First-principles data

The (100) surface of BeAs2 in P21/c (8.4 Å film) was studied in HSE06, where its calculated minimum direct band gap equals 1.791 eV.

Within r2SCAN, NbTlLi2O4 in I-42m, no. 121 is found to have a calculated minimum direct band gap of 3.699 eV.

Mg2Cd2ZnS5 in R3m (on the lattice of Mg2Cd2ZnSe5) was studied in HSE06, where its calculated minimum direct band gap equals 2.071 eV.

Within HSE06@PBE, PdK2Se2 in Immm, no. 71 is found to have a calculated minimum direct band gap of 2.384 eV.

Zr5Al15La3O37 in Cc, no. 9 (lattice parameters set to La3Al15Ti5O37 values) was studied in r2SCAN (remark: doubtful: the cell isn't fully relaxed), where its calculated minimum direct band gap equals 4.152 eV.

Within HSE06, RbCsTe in P4/nmm is found to have a calculated minimum direct band gap of 2.341 eV.

Within GLLB-SC, KSbF6 in Fm-3m is found to have a calculated minimum direct band gap of 9.823 eV.

Experiment gives CaS (Fm-3m) a smallest direct gap of 5.3 eV. Within HSE06, rock-salt calcium sulfide is found to have a calculated minimum direct band gap of 4.338 eV.

B5AlP5As in P3m1, no. 156 (under uniaxial strain of -1.5% in the [11-20] direction) was studied in MGGAC (remark: doubtful: the gap is so narrow that the bands may be crossed or inverted), where its calculated minimum direct band gap equals 1.640 eV.

Within PBEsol0, In3Al2P2As3 in R3m (on the lattice of In3Ga2P2As3) is found to have a calculated minimum direct band gap of 2.121 eV.

Within evGW@r2SCAN, Sc2CdO4 in Fd-3m, no. 227 (at p = 4 GPa) is found to have a calculated minimum direct band gap of 5.176 eV.

Within RS-DDH, IrMgNaH6 in F-43m, no. 216 is found to have a calculated minimum direct band gap of 5.914 eV.

barium nickelate (BaNiO3) in P63mc, no. 186 (under uniaxial strain of +1.6% in the [1-100] direction) was studied in HISS+SOC, where its calculated minimum direct band gap equals 3.701 eV.

Within DSH, RbNaSeO4 in I-4, no. 82 is found to have a calculated minimum direct band gap of 9.382 eV.

Measurements on unstrained CdAl2Se4 (I-4) find a band gap of 3.08 eV (13 K, optical energy gap). Within r2SCAN, defect chalcopyrite CdAl2Se4 in I-4 (-0.8% biaxial strain in the (001) plane) is found to have a calculated minimum direct band gap of 2.695 eV.

Sc2OS2 in P4/nmm, no. 129 (biaxially strained by +2.4% in the (001) plane) was studied in SCAN, where its calculated minimum direct band gap equals 0.392 eV.

Cd2BeTe3 in P3m1, no. 156 was studied in GLLB-SC, where its calculated minimum direct band gap equals 1.869 eV.

Experiment gives Al2GaN3 (alloy, P63mc) a band gap of 4.87 eV (film, optical transmittance and reflectance). Within HSE06, Al2GaN3 in P-3m1, no. 164 (at p = 6 GPa) is found to have a calculated minimum direct band gap of 5.782 eV.

the PtTl2Cl4Br2(1 0 1) surface in I4/mmm, no. 139 (17.1-Å-thick slab) was studied in HSE06, where its calculated minimum direct band gap equals 2.759 eV.

AlNaS2 in R-3m, no. 166 was studied in B1WC, where its calculated minimum direct band gap equals 2.101 eV.

Experiment gives Sr2YTaO6 (P21/c) at ambient pressure a band gap of 4.7 eV (powder, diffuse reflectance). Sr2YTaO6 in P21/c (at 8 GPa) was studied in LDA, where its calculated minimum direct band gap equals 3.888 eV.

In experiments on unstrained Bi2Se2Te (alloy, R-3m), the band gap is 0.25 eV (ARPES at 10-80 K). Bi2Se2Te in R3m, no. 160 (biaxially strained by +2% in the (0001) plane) was studied in evGW0@r2SCAN, where its calculated minimum direct band gap equals 0.616 eV.

Within PBEsol, Al3Ga2InSb6 in P3m1, no. 156 (at p = 3 GPa) is found to have a calculated minimum direct band gap of 0.216 eV.

Within HSE06, Ba2MgUO6 in Fm-3m is found to have a calculated minimum direct band gap of 4.000 eV.